Calculated properties

silver cobalt fluoride (AgCoF3) (space group C2/m, No. 12)
functional: r2SCAN+U
largest sphere-integrated spin magnetisation: 2.61 μB

Sc-Co-Ni-Ga compound Sc2CoNiGa4 (space group Amm2, No. 38)
functional: DFT (r2SCAN)
bare Drude plasma energy: 4.02 eV
lowest principal unscreened plasma frequency: 3.40 eV
energy of the lowest plasmon mode: 15.17 eV
−Re(ε)/Im(ε) at a wavelength of 633 nm: 0.04
solar energy absorption of an opaque layer: 45 %
luminous transmittance T_lum for a 10 nm thin film: 25 %

Zr3C2Sb (space group P63/mmc, No. 194)
functional: DFT (r2SCAN)
V/N: 16 A^3/atom

manganese tin fluoride (MnSnF6) (space group Fm-3m, No. 225)
functional: AM05
remark: not the ground state
V/N: 17 A^3/atom
measured: MnSnF6 (R-3): volume 14.93 Å³/atom (diffraction)

copper magnesium oxide (Cu2MgO4) (space group I41/a, No. 88), absolute temperature 300 K
functional: DFT (r2SCAN)
50% thermal conductivity accumulation frequency at 100 nm grain size: 97 cm-1
90% thermal conductivity accumulation frequency at 100 nm grain size: 304 cm-1

ferroelectric TaLiO3 (space group R3c, No. 161), chlorine replacing oxygen
functional: r2SCAN with HSE06 band edges
remark: further charges may be stable
unpaired electron count at charge +1: 0.00
unpaired electron count at charge 0: 1

V4WRu3 (space group Pmmm)
functional: DFT (r2SCAN)
total magnetic moment per atom: 0.2 μB per atom

nickel iridium oxide (NiIrO4) (space group P2/c, No. 13)
functional: hybrid DFT (HSE06)
theoretical Eg: 1.1 eV

Nb-Fe-Al compound Nb2Fe3Al (space group P63/mmc, No. 194)
functional: DFT (r2SCAN)
ε2^inter(0.5 eV): 108
ε2^inter(0.75 eV): 70
ε2^inter(1 eV): 47
ε2^inter(1.25 eV): 37
ε2^inter(1.5 eV): 35
ε2^inter(2 eV): 25

strontium lanthanum gold germanide (SrLaAuGe) (space group F-43m, No. 216), neutral lanthanum-site vacancy, 32-atom host supercell
functional: hybrid DFT (HSE06)
electronic DOS in a window of about ±0.4 eV centered on the Fermi energy: 0.307 states/eV per atom

In2O3 glass, nickel replacing indium
functional: hybrid DFT (HSE06)
remark: this method missed its lab check; a learned potential made the glass; often inside a band
σ[ε_vert(0→-1) − E_VBM] over sites: 0.36 eV

zirconium molybdenum carbide (Zr4MoC5) (space group R-3m, No. 166)
functional: DFT (r2SCAN)
bare Drude plasma energy: 2.72 eV
energy of the lowest plasmon mode: 21.28 eV
solar energy absorption of an opaque layer: 48 %
luminous transmittance T_lum for a 10 nm thin film: 34 %
hyperbolic bandwidth: 0.00 eV
average interband dielectric loss factor ε″ over the 800–2500 nm band: 38